According to HSE06, a vacant S site in Zn4(P2S6)3 (space group C2/m) (4i Wyckoff site with reduced coordinates (0.4, 0, 0.12)) (remark: further charges may be stable; From another starting structure this defect rearranged the whole cell, so a lower form exists, its energies are upper limits, and its levels may be wrong) has a (0/-2) CTL above the VBM of 2.32 eV and a (0/-2) CTL below the CBM of 0.45 eV.

According to OFR2, IrTaO4 (space group I41md) (remark: doubtful: it includes the strain energy of another functional's geometry) has a formation energy of -1.94 eV/atom.

According to r2SCAN+U, Ba4FeRe2O12 (space group C2/m) has an electron effective mass of 2.20 m_0.

At the r2SCAN+D3(BJ) level, a nanosheet of InSiS3 (space group P-31m) (1L) shows a cleaving energy of 0.28 J/m².

At the r2SCAN+U level, CoCr3P6Te2O24 (space group P1) shows an average QTAIM charge of Co of 1.47 e, an average QTAIM charge of Cr of 2.02 e, an average QTAIM charge of P of 3.88 e, an average QTAIM charge of Te of 2.19 e and an average QTAIM charge of O of -1.47 e.

At the r2SCAN level, TiNbRhIr (space group I-4m2) shows an imaginary part of the interband dielectric function at 3 eV of 25 and an imaginary part of the interband dielectric function at 5 eV of 14.

According to GW (G0W0@PBE), a sheet of Hf3TiS8 has a calculated minimum direct band gap of 2.385 eV.

According to r2SCAN, against HSE06's band edges, a H interstitial in DyZnAsO (space group R-3m) has a H⁺ interstitial formation energy at the valence band edge of 1.79 eV.

At the PBEsol level, ordered CdSi0.25Ge0.75PAs (space group P1) shows a formation energy of -0.09 eV/atom.

At the r2SCAN level, alpha-cadmium(II) chromate shows a cadmium phonon band centre of 123 cm-1, a chromium phonon band centre of 446 cm-1 and an oxygen phonon band centre of 436 cm-1.

According to r2SCAN, ScTa4C5 (space group I4/m) has a bulk elastic modulus of 307 GPa.

At the r2SCAN level, LiLaEuS3 (space group C2/m) shows a Fermi-level density of states of 0.27 per eV per atom.

According to r2SCAN, Sr3BAsO3 (space group P63/mmc) (on the lattice of Ca3BAsO3) has a mean nearest-neighbour distance of 1.991 angstrom and a Sr-site bond distance averaged over the first neighbor shell of 2.496 angstrom.

According to r2SCAN, Ca2Ga2Al5 (space group P4/mmm) has a volume of 19.7 Å3/atom.

According to r2SCAN, Fe2Rh9Ir (space group P4/mmm) has an EFG tensor eigenvalue V_zz for Fe of -0.13 ×10²¹ V/m² and a Fe-site field-gradient asymmetry parameter of 0.00.

At the r2SCAN level, In3PuS6 (space group P21/m) shows a Bader volume averaged over In sites of 15.6 Å3, a Bader volume averaged over Pu sites of 19.6 Å3 and a Bader volume averaged over S sites of 25.8 Å3.

According to r2SCAN+rVV10, hexagonal CdS (11-20) deposited on tetragonal AlInP2 (100) [zincblende (110)] has a work of separation of 0.91 J/m², a shortest distance across the interface of 2.15 angstrom and a dipole-induced potential shift at the interface of -0.35 eV.

Experiment gives Mg2Si (Fm-3m) a formation enthalpy of -67 kJ/mol, or -0.23 eV/atom. At the PET-MAD-S 1.6 (machine-learned potential) level, dimagnesium silicide (space group P-62m) shows a formation energy of -0.12 eV/atom.

According to r2SCAN+U, Co2FeV3(PO4)6 (space group P1) has a theoretical density of 3.47 g cm⁻³.

According to r2SCAN, Cd2CuZnO4 (space group P-42m) (remark: doubtful: it relaxed to a cell whose proportions differ from the given one's by over 8%) has a net spin moment of 0.12 μ_B/atom.

At the HSE06 level, Hf replacing Ge in ordered GeSe0.75S0.25 (space group P-1) (2i Wyckoff site with reduced coordinates (0.24, 0.62, 0.62)) (remark: further charges may be stable) shows a (+2/+1) CTL above the VBM of 0.81 eV and a (+2/+1) CTL below the CBM of 0.65 eV.

At the PBEsol level, PaV2Si2C (space group P4/mmm) shows a calculated band-gap energy of 0.00 eV.

At the r2SCAN+rVV10 with HSE06 band edges level, SrFI/GeH bilayer (remark: this method failed a lab check: barrier for holes) shows a valence-band offset (GeH minus SrFI) of 2.07 eV.

At the r2SCAN+rVV10 level, Fm-3m ZrO2(110) on Fd-3m Si(100) shows a shortest distance across the interface of 1.69 angstrom and a dipole-induced potential shift at the interface of -2.04 eV.

At the r2SCAN level, the defect chalcopyrite zinc selenogallate(102) surface (Se-terminated, with ZnGa2Se3 beneath, from the bulk band edges) shows a surface electron affinity of 4.26 eV.

At the r2SCAN level, ordered Ba1.5Sr1.5LaIn4 (space group I4/mmm) shows a volume of 34.8 Å3/atom.

According to r2SCAN, the ordered Cd0.8Hg0.2S0.4Se0.6(11-20) surface (space group R3m) (film 4.2 angstroms in thickness) has a surface electron affinity of 3.83 eV.

At the r2SCAN level, cadmium orthoborate (space group P-1) shows an effective electron mass at 14° to the [10−1] direction of 0.37 m_0, an effective electron mass at 16° to the [1−11] direction of 0.39 m_0 and an electron effective mass m_e* (15° off the b-axis) of 0.44 m_0.

According to r2SCAN+rVV10, AlSiSe (space group R-3m) (absolute temperature 300 K) has a median v_g (heat carriers, highest-κ direction) of 2.5 km/s and a τ_median of heat carriers along the axis of largest κ of 35 ps.

According to r2SCAN, Ta3C2 (space group R-3m) has a Drude plasma frequency of 5.3 eV, a root-mean-square Fermi velocity of 0.75 ×10⁶ m/s, a DOS at E_F summed over both spin channels of 0.25 per eV per atom, an electron–phonon mass-enhancement parameter λ of 0.38, a λ_tr of 0.40 and a median phonon energy weighted by α_tr²F(ω)/ω of 20 meV.

According to r2SCAN, ScGaSn (space group Cmcm) has an ε′(633 nm) of -6.9 and an imaginary part of the dielectric function at 633 nm of 23.

According to r2SCAN and r2SCAN+rVV10, SnGeOF2 (space group C2/m) has an electronic part of the relative permittivity (ε_el) of 3.99, an ionic dielectric constant ε_ion of 8.20, a n of 2.00, a birefringence of 0.155, a reflectance in the transparent region below the gap of 0.111 and an electronic polarizability volume of 10.2 Å³ per formula unit.